Calculated properties

| crystal | symmetry | case | functional | remark | result | lab value |
|---|---|---|---|---|---|---|
| Fe₂VSe₄ | Cm | - | r2SCAN | - | calculated minimum direct band gap 0.22 eV | - |
| manganese fluorosilicate | R3̄ | - | HSE06 | - | calculated minimum direct band gap 6.92 eV | - |
| In₂AlF₉ | P321 | - | r2SCAN | - | calculated minimum direct band gap 5.66 eV | - |
| ZnTi(BO3)2 | P21/c | - | HSE06 | - | calculated minimum direct band gap 4.42 eV; calculated band gap with SOC 4.39 eV | - |
| ordered Hg₀.₅Cd₀.₅CO₃ | R3̄ | - | HSE06 | - | calculated minimum direct band gap 4.09 eV; theoretical density 5.99 g cm⁻³; formation energy with respect to competing phases -1 meV/atom | - |
| K2Hg3Ge2Te8 | C2 | - | r²SCAN+rVV10 | - | calculated minimum direct band gap 0.65 eV; calculated band gap with SOC 0.65 eV | - |
| CrPO₄·H₂O | C2/c | - | HSE06 | - | calculated minimum direct band gap 4.03 eV | - |
| RbNpCl₅ | C2/c | - | HSE06 | - | calculated minimum direct band gap 3.28 eV | - |
| mangangordonite (MnAl₂(PO₄)₂(OH)₂·8H₂O) | - | - | HSE06 | - | calculated minimum direct band gap 5.32 eV | - |
| Fr2CuCl5 | I4mm | - | HSE06 | - | calculated minimum direct band gap 1.33 eV; calculated band gap with SOC 1.04 eV; calculated lowest direct energy gap with spin–orbit effects 1.30 eV | - |
| NaCeON | R3̄m | - | r2SCAN | - | calculated minimum direct band gap 1.33 eV | - |
| CuC₆N₂H₁₆Br₄ | P1̄ | - | HSE06 | - | calculated minimum direct band gap 2.17 eV | - |
| C₆H₈N₄O₂ | P2₁/c | - | HSE06 | - | calculated minimum direct band gap 1.23 eV; calculated band gap with SOC 1.20 eV | - |
| Ho₂Si₂O₇ | Pnma | - | HSE06 | 4f levels left out | calculated minimum direct band gap 6.94 eV | - |
| double perovskite NaGdMgWO₆ | - | - | HSE06 | - | calculated minimum direct band gap 5.08 eV; calculated band gap with SOC 4.91 eV | - |
| ZnScInO₄ | Imma | - | HSE06 | - | calculated minimum direct band gap 4.15 eV; calculated band gap with SOC 4.06 eV | - |
| NaCdAs | P6₃mc | - | r2SCAN | - | calculated minimum direct band gap 0.18 eV | - |
| tetragonal spinel manganese(II,III) oxide | - | - | HSEsol | - | calculated minimum direct band gap 2.87 eV | - |
| Si₁₇As₁₂ | F4̄3m | - | HSE06 | - | calculated minimum direct band gap 0.92 eV; calculated band gap with SOC 0.85 eV; theoretical density 2.98 g cm⁻³; formation energy with respect to competing phases 226 meV/atom | - |
| 15R-zinc sulfide | R3m | - | HSE06 | - | calculated minimum direct band gap 3.43 eV; calculated band gap with SOC 3.41 eV | ZnS (sphalerite, F-43m): band gap 3.6 eV (at Γ); ZnS (β (cubic)): band gap 3.6 eV (direct) |
| BaAgMgF6 | C2/m | - | HSE06 | - | calculated minimum direct band gap 3.10 eV | - |
| TiV(PO₄)₃ | R3c | - | HSE06 | - | calculated minimum direct band gap 2.65 eV; calculated band gap with SOC 2.62 eV | - |
| ruthenium disulfide | Pnnm | - | HSE06 | - | calculated minimum direct band gap 2.31 eV; calculated band gap with SOC 1.73 eV | RuS2 (Pa-3): smallest direct gap 1.85 eV, band gap 1.22 eV (single crystal, optical absorption) |
| antifluorite magnesium germanide | Fm3̄m | based on the r2SCAN crystal structure | HISS | - | calculated minimum direct band gap 2.08 eV | smallest direct gap 1.64 eV (antifluorite, E0 transition at k = 0, tentative assignment, electroreflectance) |